DFT results

Q: What does DFT-HSE06 give for PSeS3 (No. 14)?
A: The computed direct band gap is 2.62 eV and the computed E_gap with SO coupling is 2.54 eV.

Task: estimate the DFT-HSE06 result for Sr2PtHfO6 (No. 225).
Answer: computed direct band gap 3.74 eV, computed E_gap with SO coupling 3.63 eV and computed lowest direct bandgap including spin-orbit interaction 3.65 eV

Q: What does DFT-HSE06 give for ordered LiCdSb0.5P0.5 (No. 160)?
A: The computed direct band gap is 0.38 eV, the computed E_gap with SO coupling is 0.17 eV and the computed lowest direct bandgap including spin-orbit interaction is 0.17 eV.

Q: What does DFT-HSE06 give for Ho2(SO4)3 (No. 13) (remark: 4f levels left out)?
A: The computed direct band gap is 7.14 eV.

Q: What does DFT-HSE06 give for Ag2CrO4 (No. 227)?
A: The computed direct band gap is 2.50 eV and the computed E_gap with SO coupling is 2.44 eV.
In experiments on Ag2CrO4 (Pnma), the band gap is 1.75 eV (powder).

Task: estimate the DFT-HSE06 result for Na2CaFeO4 (No. 82).
Answer: computed direct band gap 3.14 eV

Task: estimate the DFT-HSE06 result for SrGaOsO5 (No. 15).
Answer: computed direct band gap 2.59 eV

Task: estimate the DFT-HSE06 result for CH3Cl (No. 36).
Answer: computed direct band gap 7.24 eV and computed E_gap with SO coupling 7.14 eV

Task: estimate the DFT-HSE06 result for RaSn2Cl6 (No. 12).
Answer: computed direct band gap 3.98 eV, computed E_gap with SO coupling 3.91 eV and computed lowest direct bandgap including spin-orbit interaction 3.93 eV

Q: What does DFT-HSE06 give for CeGdH2Br4 (P-6m2)?
A: The computed direct band gap is 3.87 eV.

Q: What does G₀W₀@r2SCAN give for alpha-InCl (P213) (on the r2SCAN+rVV10 structure)?
A: The computed direct band gap is 3.26 eV.

Q: What does DFT-r2SCAN give for ordered Cd0.5Zn0.5O (No. 160)?
A: The computed direct band gap is 0.37 eV.

Q: What does r2SCAN+U+rVV10 give for monoclinic CrCl3?
A: The computed direct band gap is 2.66 eV.
Experimentally, CrCl3 (C2/m) has an optical gap of 3.1 eV (monoclinic layered, optical transmission).

Task: estimate the DFT-HSE06 result for NiFe5O8 (No. 12).
Answer: computed direct band gap 0.87 eV

Task: estimate the r2SCAN+rVV10 result for Fr2TlAlCl6 (No. 225).
Answer: computed direct band gap 4.59 eV, computed E_gap with SO coupling 3.99 eV and computed lowest direct bandgap including spin-orbit interaction 4.39 eV

Task: estimate the DFT-HSE06 result for Sr2WO5 (Pnma).
Answer: computed direct band gap 4.46 eV, density 6.64 g/cm^3 and energy relative to the most stable decomposition products 10 meV per atom
Experimentally, Sr2WO5 (Pna21) has a band gap of 4.0 eV (powder, UV-vis diffuse reflectance).

Task: estimate the DFT-HSE06 result for Rb2PaCl6 (No. 164).
Answer: computed direct band gap 3.38 eV

Task: estimate the DFT-HSE06 result for K3Rh(C2O4)2Cl2·4H2O (No. 12).
Answer: computed direct band gap 3.92 eV and computed E_gap with SO coupling 3.88 eV

Task: estimate the DFT-HSE06 result for pyrochlore La2Hf2O7 (Fd-3m).
Answer: computed direct band gap 5.99 eV, computed E_gap with SO coupling 5.90 eV and computed lowest direct bandgap including spin-orbit interaction 5.90 eV
Experimentally, La2Hf2O7 (Fd-3m) has a band gap of 5.6 eV (film, photoconductivity).

Task: estimate the DFT-HSE06 result for RbIn3S5 (No. 10).
Answer: computed direct band gap 2.15 eV, computed E_gap with SO coupling 2.15 eV, density 4.32 g/cm^3 and energy relative to the most stable decomposition products 2 meV per atom

Task: estimate the DFT-HSE06 result for ordered Sr0.25Ca0.75F2 (No. 221).
Answer: computed direct band gap 9.23 eV and computed E_gap with SO coupling 9.23 eV

Task: estimate the DFT-HSE06 result for LaAgTeS (R-3m).
Answer: computed direct band gap 2.57 eV, computed E_gap with SO coupling 2.18 eV and computed lowest direct bandgap including spin-orbit interaction 2.33 eV

Task: estimate the DFT-HSE06 result for Ca10Si3O12(SO4)3F2 (No. 174).
Answer: computed direct band gap 6.36 eV

Task: estimate the DFT-HSE06 result for alpha-Al4SiC4.
Answer: computed direct band gap 2.67 eV and computed E_gap with SO coupling 1.93 eV
Experimentally, it has a smallest direct gap of 3.2 eV (hexagonal wurtzite-type Al4SiC4, phase modulated spectroscopic ellipsometry) and a band gap of 2.4 eV (hexagonal, single crystal, UV-Vis-NIR transmittance).

Task: estimate the DFT-HSE06 result for PdPt3Sn4S4 (No. 2).
Answer: computed direct band gap 1.09 eV and computed E_gap with SO coupling 0.94 eV

Q: What does DFT-HSE06 give for CsCuMnBr6 (No. 1)?
A: The computed direct band gap is 1.36 eV.

Task: estimate the DFT-HSE06 result for Pd2HfS6 (No. 164).
Answer: computed direct band gap 1.55 eV

Task: estimate the DFT-r2SCAN result for SrHgCd2F8 (No. 47).
Answer: computed direct band gap 3.16 eV and computed E_gap with SO coupling 2.94 eV

Q: What does r2SCAN+rVV10 give for In3HfBr7 (No. 8)?
A: The computed direct band gap is 2.04 eV and the computed E_gap with SO coupling is 1.96 eV.

Task: estimate the DFT-r2SCAN result for La2ZrN2Se2 (No. 139).
Answer: computed direct band gap 0.99 eV

Q: What does r2SCAN+D3 give for RbTiO(AsO4) (No. 33)?
A: The computed direct band gap is 3.61 eV.

Q: What does DFT-HSE06 give for RaCeCuS3 (No. 63)?
A: The computed direct band gap is 2.40 eV.